Experiment gives CaMg2N2 (P-3m1) a band gap of 3.2 eV (trigonal P-3m1, powder, 300 K, diffuse reflectance) and a band gap of 3.25 eV (powder, optical reflectance). We ran HSE on CaMg2N2 [#164] and found that its calculated least direct gap is 3.26 eV and its calculated band gap with spin-orbit coupling is 3.26 eV.